DFT results

When Zn2Ba2Sb2O in No. 194 is calculated with DFT-PBEsol, the calculated band gap is 0.5 eV.
When NaBiSnS3 in P21/m is calculated with hybrid DFT (HSE06), the calculated band gap is 1.9 eV.
When VZrO4 in No. 13 is calculated with r²SCAN+U, the calculated band gap is 1.4 eV.
When TaSrF6 in No. 166 is calculated with hybrid DFT (HSE06), the calculated band gap is 2.3 eV.
We ran DD-r²SCANH on NbTlAg2O4 in No. 121 and found that its calculated band gap is 3.9 eV.
When ordered Cd0.75Zn0.25S in No. 121 is calculated with hybrid DFT (HSE06), the calculated band gap is 2.3 eV.
We ran hybrid DFT (HSE06) on PbSn2Si in No. 156 and found that its calculated band gap is 0.0 eV.
When CaAu2Ge2 in I4/mmm is calculated with PBEsol+D3(BJ), the calculated band gap is 0.0 eV.
When Al4Au4TeSe7 in No. 6 is calculated with hybrid DFT (HSE06), the calculated band gap is 2.5 eV.
We ran HSEsol on 2H-tantalum(IV) sulfide (under biaxial strain of +3% in the (0001) plane) and found that its calculated band gap is 0.0 eV.
We ran hybrid DFT (HSE06) on MnCsPO3F3 in No. 20 and found that its calculated band gap is 3.2 eV.
We ran hybrid DFT (HSE06) on MnZnY2O6 in No. 14 and found that its calculated band gap is 3.5 eV.
We ran hybrid DFT (HSE06) on a random alloy of AlSbP (P content 25.5%) in No. 216 and found that its calculated band gap is 1.6 eV.
We ran TPSSh on zirconium orthosilicate in No. 141 (under biaxial strain of -1% in the (110) plane) and found that its calculated band gap is 5.8 eV. Experiment gives unstrained ZrSiO4 (I41/amd) a band gap of 7.1 eV (estimate from synchrotron-excited luminescence spectra).
When ZrCuSiAs-type LaZnAsO in P4/nmm is calculated with GW (G0W0 from r²SCAN), the calculated band gap is 1.6 eV. As measured, it has a band gap of 1.5 eV (tetragonal ZrCuSiAs-type, quoted from earlier work).
When a sheet of ZrS2I2 in No. 2 (3-layer) is calculated with rVV10, the calculated band gap is 1.2 eV.
We ran mBEEF on the (100) surface of CdZn4Se4Te in I-4m2 (8.2 Å film) and found that its calculated band gap is 2.0 eV.
We ran hybrid DFT (HSE06) on Cd3CaCs4Br12 in No. 229 and found that its calculated band gap is 2.9 eV.
When SnLa2Br2 in No. 164 is calculated with GW (G0W0 from HSE06), the calculated band gap is 0.5 eV.
When Mn2Ba4O7 in No. 64 is calculated with r²SCAN+U, the calculated band gap is 2.3 eV.
We ran hybrid DFT (HSE06) on ordered CuI0.75Br0.25 in No. 121 and found that its calculated band gap is 2.5 eV.
We ran DFT (r2SCAN) on GaTi2C MAX phase and found that its calculated band gap is 0.0 eV.
We ran hybrid DFT (HSE06) on AlKTe2 in No. 140 and found that its calculated band gap is 2.4 eV.
We ran HSE06+D3 on bcc selenium(VI) fluoride in No. 229 and found that its calculated band gap is 7.0 eV.
We ran r²SCAN+U on Mn3O4F2 in No. 14 and found that its calculated band gap is 0.0 eV.
We ran r²SCAN+rVV10 on Zr2S in No. 129 and found that its calculated band gap is 0.0 eV.
We ran hybrid DFT (HSE06) on CrInBr4 in No. 66 and found that its calculated band gap is 0.0 eV.
When ThK2Cl6 in No. 14 is calculated with hybrid DFT (HSE06), the calculated band gap is 6.6 eV.
We ran DFT (r2SCAN) on Be8CoIrAl2 in P-4m2 (1 + 1 superlattice) and found that its calculated band gap is 0.7 eV.
When MnCaBaSe3 in No. 63 is calculated with hybrid DFT (HSE06), the calculated band gap is 2.6 eV.
When MoBaF5 in No. 15 is calculated with hybrid DFT (HSE06), the calculated band gap is 3.8 eV.
We ran DFT (r2SCAN) on Al2AgCuC2O2Cl8 in No. 1 (uniaxially strained by +0.75% along [010]) and found that its calculated band gap is 3.9 eV.